Calculated properties

compound, space group, system, functional, remark, result, measured
FrGeCl3, R3m, -, hybrid DFT (HSE06), -, calculated band gap 2.62 eV, -
GaAlO3, R3m, +0.5% biaxial strain in the (0001) plane, r2SCAN+D3(BJ), -, "hole mass (harmonic mean over directions) 0.859 m_e; energy relative to the unstrained cell 0.219 meV/atom; mean in-plane stress, positive in tension -0.455 GPa", -
YNb2Os3, P4/mmm, -, DFT (r2SCAN), -, formation energy -0.26 eV per atom, -
RbNiPdF5, Amm2, transition: Néel, "PBE force theorem, mean field", -, mean-field Néel temperature by the force theorem 640 K, -
VCoB2, Amm2, no spin, DFT (r2SCAN), -, density 6.50 g/cm³; cohesive energy 5.91 eV/atom; states at Fermi level 0.736 per eV per atom, -
KCdScTe3, Cmcm, -, DFT (r2SCAN), -, static dielectric constant 21.1, -
IrPt, P-6m2, -, DFT (PBE), -, volume 15.1 Å³ per atom, -
ZnWN2, P63/mmc, temperature: 300, "self-consistent phonons (a learned potential corrected by r2SCAN, on DFT's structure as the potential relaxed it when warm)", -, lowest static frequency in the superlattice at 300 K by SCPH in a potential corrected to r2SCAN 24 cm⁻¹; static frequency of the softest mode that doubles the cell at 300 K by SCPH in a potential corrected to r2SCAN 24 cm⁻¹; static frequency of the lowest optical mode at Γ at 300 K by SCPH in a potential corrected to r2SCAN 37 cm⁻¹; anharmonicity σ at 300 K by SCPH in a potential corrected to r2SCAN 0.16; volume at 300 K by SCPH in a potential corrected to r2SCAN 10.03 Å³ per atom; vibrational free energy at 300 K by SCPH in a potential corrected to r2SCAN 42.1 meV per atom, -
CsNi2Sb2, C2/m, -, DFT (r2SCAN), -, formation energy -0.31 eV per atom, -
Bi2SeCl, R-3m, -, r2SCAN+rVV10, -, formation energy -0.58 eV per atom, -
KCo2Se2, I4/mmm, -, r2SCAN+rVV10, -, share of sunlight that a flat surface absorbs 73 %; plasmonic quality −ε1/ε2 at 633 nm 0.00; reflectance at 633 nm 29 %; transmittance of daylight through a film 10 nm thick 53 %; contrast of the reflectance between polarisations at 633 nm 9 points, -
wurtzite ZnO, P6_3mc, -1% biaxial strain in the (0001) plane, DFT (PBEsol), -, calculated band gap 0.71 eV, "unstrained ZnO (wurtzite, P63mc): band gap 3.37 eV"
NaCo(CO3)2, P-3, -, DFT (r2SCAN), -, "highest vibration at Γ, without the longitudinal shift 1419 cm⁻¹; frequency of the strongest infrared line 1369 cm⁻¹; share of the strongest infrared line in the strength of all 87 %; strength of the strongest infrared line 8544 km/mol per formula unit; strength per volume of all the infrared lines 93.62 km/mol per Å³", -
ordered Ge0.5Si0.5O2, I-4, -, DFT (PBEsol), -, formation energy -2.26 eV per atom, -
LiAlS2, Pna2_1, -, the Bethe-Salpeter equation (on r2SCAN's bands), -, binding energy of the lowest singlet exciton by the Bethe-Salpeter equation 0.711 eV; separation of the lowest singlet from the first that isn't dark 0.000 meV; height of the lowest singlet exciton above the lowest triplet 149.1 meV, -
Ni2Cu3 (0 0 1), C2/m, 5.3 Å film, DFT (PBEsol), -, net magnetic moment 0.14 μB per atom, -
rutile ZnF2, P4_2/mnm, at 8 GPa, DFT (PBEsol), -, lowest optical phonon at the zone centre (negative if imaginary) -62.01 cm⁻¹, -
W2Se3Te, P-6m2, P3m1 order with 15% unlike pairs, vdW-DF-C09, -, hole mass (harmonic mean over directions) 0.997 m_e, -
CaC2, I4/mmm, +2.4% biaxial strain in the (100) plane, DFT (PBEsol), -, volume 16.0 Å³ per atom, unstrained CaC2 (P-1): volume 16.32 Å³/atom (diffraction)
ScMo2AlC2 MAX phase, -, -, DFT (PBEsol), -, logarithmic mean energy of the phonons that couple 27.9 meV; London penetration depth without defects 78 nm; coherence length without defects 658 nm; product of λ and the phonons' mean square energy 721 meV², -
Ba2(PO4)I, P2_1/c, -, BEEF-vdW, -, density 4.32 g/cm³, -
Th2Cu, I4/mcm, -, DFT (PBE), -, formation energy -0.10 eV per atom, -
face-centered tetragonal In, -, -2.4% uniaxial strain along [100], DFT (PBEsol), "doubtful: the k-mesh, or the interpolation on it, may be too coarse", mean distance to the nearest neighbour 3.283 Å; mean transverse strain 0.979 %, -
Hf2ZrC3, P-3m1, -, DFT (PBEsol), -, volume 12.4 Å³ per atom, -
Li2BaZn2O4, P4/m, -, DFT (r2SCAN), -, density 5.28 g/cm³; energy above competing phases 8 meV/atom; cohesive energy 4.20 eV/atom, -
MgHgS2, P-4m2, +1% biaxial strain in the (001) plane, PET-OMat-S (machine-learned potential), -, mean lattice thermal conductivity at 300 K 2.543 W/(m K); lattice thermal conductivity across the c axis at 300 K 3.154 W/(m K); lattice thermal conductivity along the c axis at 300 K 1.320 W/(m K); mean lattice thermal conductivity at 300 K with a single isotope of each element 2.580 W/(m K), -
Ca2ZnN2, I4/mmm, -, DFT (r2SCAN), without LO-TO splitting, highest zone-center phonon frequency 690 cm⁻¹, -
VZrTi2N2, Amm2, -, PET-OMAD-S (machine-learned potential), -, volume 12.5 Å³ per atom, -
ZrNiGa, P-62m, -, r2SCAN+rVV10, -, density 7.89 g/cm³; energy above competing phases -48 meV/atom; cohesive energy 5.34 eV/atom; states at Fermi level 0.29 per eV per atom, -
NaCl-type ZrS, -, -, DFT (LDA), without LO-TO splitting, highest zone-center phonon frequency 270 cm⁻¹, -
ordered W0.5Mo0.5, Imma, -1.2% uniaxial strain along [010], DFT (PBEsol), -, calculated band gap 0.00 eV, -
Zr6MoPb2, P-62m, -, DFT (PBE), -, volume 22.9 Å³ per atom, -